Compound; Space group; System; Method; Remark; Result; expt.
LiSbS2; Cc; -; HSE06; -; "calculated minimum direct band gap 1.28 eV; density 3.61 g/cc"; -
2H-carborundum; P6₃mc; -; PBEsol; -; "lowest q = 0 optical phonon frequency ν_opt (minus sign if imaginary) 253.4 cm⁻¹; κ_l,avg (300 K) 478.4 W/m-K; basal-plane (⊥ c) lattice thermal conductivity at T = 300 K 499.2 W/m-K; κ_ph ∥ c at 300 K 436.6 W/m-K; average κ_L at 300 K (isotopically pure) 542.3 W/m-K"; "SiC (4H, P63mc): thermal conductivity 345 W/(m K) (single crystal, along c, 300 K, semi-insulating); SiC (6H, P63mc): thermal conductivity 5 W/(cm K); SiC (α, P63mc): thermal conductivity 490 W/(m K) (in the basal plane)"
4H-SiC co-doped with Al (10^20.3 cm⁻³) and Ge (10^19.8 cm⁻³) and grown at 2200 °C with an anion share of 1; -; -; HSE06 defect energies in mass action; -; "log10 p (cm^-3) 19.38; log₁₀ of the solubility C_sol in cm⁻³ 20.30; supersaturation Δμ -0.00114 eV"; -
Cs₃NiO₂(O₂); P-1; -; r2SCAN+U; -; volume per atom 23 Å³ per atom; -
BaTaO3; Pm-3m; -1.5% biaxial strain in the (111) plane; PW91; doubtful; D(E) averaged from about 0.2 eV below to about 0.2 eV above E_F 0.239 states/eV per atom; -
Na₂InNbS₄; I-42m; -; r2SCAN+rVV10; -; formation energy per atom -1.1 eV/atom; -
Rb3As7; P21; -; a learned potential, harmonic, on a structure that the potential relaxed and DFT didn't; -; "lowest Γ-point optical phonon frequency from a machine-learned potential (negative if imaginary) -6 cm⁻¹; MLIP highest zone-center phonon frequency without the non-analytical correction 274 cm⁻¹; lowest vibrational wavenumber among modes that double the unit cell (machine-learned force field, negative when imaginary) -8 cm⁻¹; frequency of the most unstable phonon mode with a machine-learned interatomic potential (negative, or 0 if all modes are stable) -9 cm⁻¹; MLIP maximum phonon frequency 274 cm⁻¹"; -
Cs₂CrCl₆; I4/mmm; -; r2SCAN; the magnetic order is undecided; "maximum local moment m_max 1.96 μ_B; magnetisation μ_0M 0.00 T; energy advantage of parallel spin alignment over the best alternative arrangement 0.0 meV per magnetic atom"; -
thallium bismuth disulfide; P4/nmm; -; r2SCAN+rVV10; -; formation energy per atom -0.4 eV/atom; -
ordered Hf₀.₅Ti₀.₅Se₂; C2/m; two-dimensional structure, 3-layer slab; PBE+D3(BJ); -; cleaving energy 0.5 J/m^2; -
SrGaGe; P3m1; -; r2SCAN; -; volume per atom 25 Å³ per atom; -
Be3B2C4N4; C2; -; r2SCAN, of the electrons alone, at long wavelengths; -; "double refraction 0.634; index of refraction (n) 2.232"; -
NpCoGa₇; P4mm; -; r2SCAN; -; volume per atom 18 Å³ per atom; -
Y₃Cm₂P₄; R-3m; -; r2SCAN; -; formation energy per atom -1.6 eV/atom; -
Lu₂Ni₃; Cmce; -; r2SCAN; -; "G 35 GPa; Young's modulus 95 GPa"; -
KCuCoS₂; Cccm; -; PBE; -; "density 3.88 g/cc; decomposition energy ΔE_d (compound minus competing phases) 77 meV/atom; atomisation energy per atom 3.68 eV/atom; DOS at the Fermi level 0.71 per eV per atom"; -
K₂PdC₂; P-3m1; uniaxial strain ∥ [0001]: +1%; HSE06@PBE; -; calculated min. direct gap 2.414 eV; unstrained K2PdC2 (P-3m1): smallest direct gap 2.55 eV (powder, diffuse reflectance)
Cs₂AgAu; R-3m; -; r2SCAN+rVV10; -; "density 4.91 g/cc; atomisation energy per atom 2.12 eV/atom"; -
Na2TlGdO4; Fmmm; -; r2SCAN; -; formation energy per atom -2.1 eV/atom; -
wurtzite aluminium nitride; -; -; PBEsol; -; "elastic constant C13 106.9 GPa; elastic constant C33 357.5 GPa; elastic constant C44 112.0 GPa; isotropic Poisson ratio (VRH) 0.252; empirical-model Hv 18.16 GPa; speed of sound (longitudinal, polycrystalline) 10.55 km/s"; C13 99 GPa, C33 390 GPa (wurtzite, 300 K), C44 118 GPa (hexagonal, single crystal, 298 K), Poisson's ratio 0.24 (ceramic, substrate material), Knoop hardness 1230 kgf/mm² (hexagonal, load 1 kgf), longitudinal speed of sound 10127 m/s (wurtzite)
CaInN; P4/nmm; wavelength: 633, thickness: 10; r2SCAN+rVV10, for the best-conducting or the mean polarisation; -; lowest plasmon energy for the most conductive or the average polarisation 11.26 eV; -
NaDyPb₂; P4/mmm; -; PBEsol, quasi-harmonic to first order; -; "direction-averaged linear CTE at 300 K from PBEsol 19.4 ×10⁻⁶ K⁻¹; average Grüneisen parameter at 300 K (PBEsol) 1.73"; -
Ni₃ZnGaSi; P-6m2; -; r2SCAN; -; calculated band gap 0.0 eV; -
ThRu₂Sn; Fm-3m; -; HSE06; -; calculated band gap 0.0 eV; -